Simulation summary

[r2SCAN meta-GGA] MnP-type PdGe: equilibrium volume at 300 K = 16.33 Å^3/atom, crystal density (300 K) = 9.10 g/cc, static bulk modulus = 136 GPa, volumetric elastic modulus at 0 K = 133 GPa, volumetric elastic modulus at 300 K = 128 GPa, heat capacity Cp at 300 K = 49.2 J/(mol K) [expt.: volume 15.75 Å³/atom (diffraction)]
[r2SCAN meta-GGA] Ta3B2 (space group P4/mbm): equilibrium volume at 300 K = 12.65 Å^3/atom, crystal density (300 K) = 14.82 g/cc, static bulk modulus = 272 GPa, volumetric elastic modulus at 0 K = 268 GPa, volumetric elastic modulus at 300 K = 266 GPa, heat capacity Cp at 300 K = 102.0 J/(mol K) [expt.: density 14.92 g/cm³ (tetragonal, theoretical density)]